First-principles data

1. Cr₆C₂N (space group P3̄1m, trigonal): r2SCAN density of states at the Fermi level 0.54 per eV per atom
2. Pt(NO3)2 (space group P21/c): r2SCAN+rVV10 cohesive energy including spin-orbit coupling 3.88 eV/atom
3. Cu₂HgSiTeS₃ (space group Cm, monoclinic): r2SCAN highest electromechanical coupling k² in the thickness-shear mode 9.6 %, maximum e31,f 0.87 C/m², (e31,f²/ε)_max 5.1 GPa
4. Pd4Pt4Cu (space group I4/mmm): r2SCAN reflectivity (450 nm) 66 %, reflectivity (550 nm) 71 %, reflectivity (633 nm) 74 %, reflectivity (650 nm) 74 %
5. Re₄Si₇ (space group Cm, monoclinic): vdW-DF-cx heat of formation -0.4 eV/atom
6. glassy (SiO₂)₀.₉₆₄(Al₂O₃)₀.₀₃₆: r2SCAN with HSE06's shift (remark: a learned potential made the glass) calculated optical band gap Eg from the Tauc plot 7.493 eV, n(633 nm) 1.484
7. CuAu-ordered CuAlSe₂ (space group P4̄m2, tetragonal): r2SCAN with spin–orbit coupling intrinsic Seebeck coefficient at 900 K -486 μV/K
8. NaPtBr5 (space group C2/c): r2SCAN+rVV10 mean atoms-in-molecules (AIM) charge on Na 0.89 e, mean atoms-in-molecules (AIM) charge on Pt 0.64 e, mean atoms-in-molecules (AIM) charge on Br -0.31 e
9. Mg₂IrIn (space group P6₃/mmc, hexagonal): r2SCAN ħω_p 5.24 eV, rms band velocity at the Fermi level 6.73 ×10⁵ m/s, ρ·λ 13.0 ×10⁻¹⁶ Ω m², minimum unscreened plasma frequency 4.63 eV, largest principal value of ωp 5.52 eV, ρλ along the most favorable axis 12.6 ×10⁻¹⁶ Ω m²
10. MnGa₄ (space group Im3̄m, cubic): r2SCAN+rVV10 maximum local magnetic moment 1.85 μ_B, μ0M 0.00 T, abs(P(EF)) 0.00 %, FM stabilisation energy against the most favourable competing order -139 meV per magnetic atom [measured: ordered moment = 0.8 μB (cubic PtHg4 type, for Mn, 1.5 K, neutron powder diffraction)]
11. double perovskite Tb₂NiMnO₆, transition: Curie: HSE06 fit to orders mean-field Curie temperature from HSE06 energy mapping 169 K, Curie-Weiss temperature from HSE06 energy mapping 159 K, HSE06 spin-wave bandwidth from exchange constants fitted to magnetic orderings 77 meV, HSE06 spin wave stiffness coefficient from exchange constants fitted to spin configurations 68 meV Å²
12. Rh₂P(111) [Fm3̄m] on top of YF₃(101) [Pnma]: r2SCAN+rVV10 (remark: this method failed a lab check: work of separation) work of separation 0.48 J/m^2
13. NbCo₂B₄ (space group Immm, orthorhombic): r2SCAN Vzz(Nb) -4.21 ×10²¹ V/m², asymmetry parameter η of the Nb EFG tensor 0.04, modulus of the niobium nuclear quadrupole coupling e²Qq/h 32.6 MHz, Nb NQR frequency ν_NQR (highest line) 5.43 MHz, Vzz(Co) -1.72 ×10²¹ V/m², asymmetry parameter η of the Co EFG tensor 0.91
14. FrAuPo₂ (space group P4/mbm, tetragonal): r2SCAN+rVV10 calculated lowest direct bandgap 1.07 eV, calculated electronic band gap Eg with SOC included 0.10 eV, calculated minimum vertical band gap in the presence of SOC 0.74 eV
15. HgSnSbBi (space group R3m): PET-OMat-S (machine-learned potential) volume per atom 39 Å3/atom
16. Ir(001)/Zr-ended SrZrO₃(010) interface: r2SCAN+rVV10 (remark: this method failed a lab check: a work of adhesion's change between two substrates) work of separation 1.75 J/m^2, min(W_sep, 2γ_metal) 1.75 J/m^2, contact angle θ 120 deg